Q: What does r2SCAN give for RhNbHf2 [P4/mmm]?
A: The elastic constant (C11) is 196 GPa, the elastic constant (C12) is 174 GPa, the elastic constant (C13) is 113 GPa, the elastic constant (C33) is 217 GPa, the elastic constant (C44) is 78.7 GPa and the elastic constant (C66) is 62.5 GPa.

Task: estimate the r2SCAN result for Sc2SrO4 [C2/c].
Answer: shear modulus 65.8 GPa, Young's modulus 170 GPa, Poisson ratio 0.29, density 4.28 g/cm³, hydrostatic bulk modulus 134 GPa and universal anisotropy index 0.36
In the lab, Sc2SrO4 (Pnma) shows a density of 4.59 g/cm³.

Q: What does r2SCAN give for L10 PtFe [P4/mmm] (ε_[100] = +3%, uniaxial)?
A: The lattice constant c is 3.666 Å, the density is 14.78 g/cm³, the mean distance to the nearest neighbour is 2.684 Å, the shortest distance from Fe to its first shell of neighbours is 2.684 Å, the longest distance from Fe to its first shell of neighbours is 2.812 Å and the mean transverse strain is -0.831 %.
As measured, unstrained PtFe (P4/mmm) has a = 2.724, c = 3.72 Å (diffraction). As measured, unstrained PtFe (tetraferroplatinum, tetragonal, P4/mmm) has a density of 15.16 g/cm³.

Task: estimate the r2SCAN result for CoSF [P2/m].
Answer: shear modulus 51.5 GPa, Young's modulus 131 GPa, Poisson ratio 0.27, density 4.54 g/cm³, hydrostatic bulk modulus 94.2 GPa and universal anisotropy index 0.57

Q: What does an optimally tuned hybrid (PBE-based, with a spin-orbit correction) give for InNaSe2 [R-3m]?
A: The calculated excess of the least direct gap over the band gap, by the optimally tuned hybrid is 0.28 eV.

Q: What does r2SCAN give for BiAu3Sr4 [I4/mmm]?
A: The quadrupole coupling size (Bi) is 87.3 MHz and the highest NQR line (Bi) is 14.6 MHz.

Q: What does r²SCAN+rVV10 give for KAgBiCl5 [C2/c]?
A: The electrons per atom (filled shells, Bi 6p) is 1.8, the electrons per atom (filled shells, Cl 3p) is 5.5 and the band centre from the valence band top (filled shells, Cl 3p) is -2.30 eV.

Q: What does r2SCAN give for Gd3MnGaS7 [P63]?
A: The mean phonon frequency (Gd) is 98 cm-1, the mean phonon frequency (Mn) is 149 cm-1, the mean phonon frequency (Ga) is 188 cm-1 and the mean phonon frequency (S) is 238 cm-1.

Task: estimate the r²SCAN+rVV10 result for BiCdSr2Sb [Cmc21].
Answer: energy above hull 0.0 meV/atom, cohesive energy 3.07 eV/atom, density 6.06 g/cm³ and formation energy with spin-orbit coupling -0.948 eV/atom

Task: estimate the r2SCAN result for Ga3Zn3Hf2 [Pmmm].
Answer: states at Fermi level with spin-orbit coupling 0.24 per eV per atom

Q: What does RPA@r²SCAN give for Ta2P3 [P-6m2]?
A: The energy of formation is -0.69 eV per atom.

Q: What does r2SCAN give for Al9Rh2Ca [P6/mmm]?
A: The energy of formation is -0.54 eV per atom.

Task: estimate the r2SCAN result for Mg6Se5S [C2/m].
Answer: field gradient Vzz (S) 0.148 ×10²¹ V/m², field gradient's asymmetry (S) 0.13, quadrupole coupling size (S) 0.249 MHz and highest NQR line (S) 0.125 MHz

Q: What does vdW-DF3-opt2 give for NaInTe2O6 [Pbca]?
A: The energy of formation is -1.45 eV per atom.

Q: What does r2SCAN give for pyrochlore Lu2V2O7 [Fd-3m]?
A: The bulk modulus is 219 GPa.

Task: estimate the r2SCAN result for CoCaOS [P63mc].
Answer: bulk modulus 78 GPa

Task: estimate the r²SCAN+U result for Mo2ZnO4 [Fd-3m].
Answer: electrons per atom (filled shells, Zn 3d) 9.9, band centre from the valence band top (filled shells, Zn 3d) -5.80 eV, electrons per atom (filled shells, Mo 4d) 4.1, band centre from the valence band top (filled shells, Mo 4d) -3.04 eV, electrons per atom (filled shells, O 2p) 5.1 and band centre from the valence band top (filled shells, O 2p) -4.37 eV

Q: What does r2SCAN give for Zr4GaC2Bi [P-6m2]?
A: The interband ε2 (0.5 eV) is 59, the interband ε2 (0.75 eV) is 46, the interband ε2 (1 eV) is 36, the interband ε2 (1.25 eV) is 27, the interband ε2 (1.5 eV) is 20 and the interband ε2 (2 eV) is 16.

Q: What does r²SCAN+rVV10 give for PdGe2Te4 [R-3m]?
A: The elastic constant (C11) is 96.3 GPa, the elastic constant (C12) is 26.2 GPa, the elastic constant (C13) is 16.9 GPa, the elastic constant (C33) is 44.0 GPa, the elastic constant (C44) is 14.9 GPa and the elastic constant (C14) is -2.8 GPa.

Task: estimate the r²SCAN+rVV10 result for 1L-ZrSeS/1L-HfSe2.
Answer: binding energy 13.60 meV/Å², spacing 3.362 Å and interface dipole 0.024 eV

Task: estimate the EAM (force field) result for Cu2Pd2Ag4Fe [Cm].
Answer: shear modulus (Hill average) 39.15 GPa, Young's modulus (Hill average) 106.5 GPa, highest zone-centre vibration of the computed cell 206.3 cm⁻¹, energy of mixing from FePd6Cu2 and FeAg6Cu2 in the Fmmm structure 38.80 meV/atom, Poisson's ratio (Hill average) 0.360 and longitudinal speed of sound in a polycrystal 4.186 km/s

Task: estimate the vdW-DF3-opt2 result for the (001) facet of PtBa4P [C2/c] (12.7-Å-thick slab) (remark: doubtful: it includes the strain energy of another functional's geometry).
Answer: surface energy 0.36 J/m²

Q: What does rev-vdW-DF2 give for Ba2LaRuO6 [P-1] (-0.5% biaxial strain in the (100) plane) (remark: not the ground state)?
A: The largest spin moment on one atom is 1.943 μB.
When unstrained Ba2LaRuO6 (P-1) is measured, the ordered moment is 1.96 μB (powder, for Ru, neutron diffraction).

Task: estimate the r2SCAN result for IrLaGeSi2 [I4mm].
Answer: volume 18.8 Å³ per atom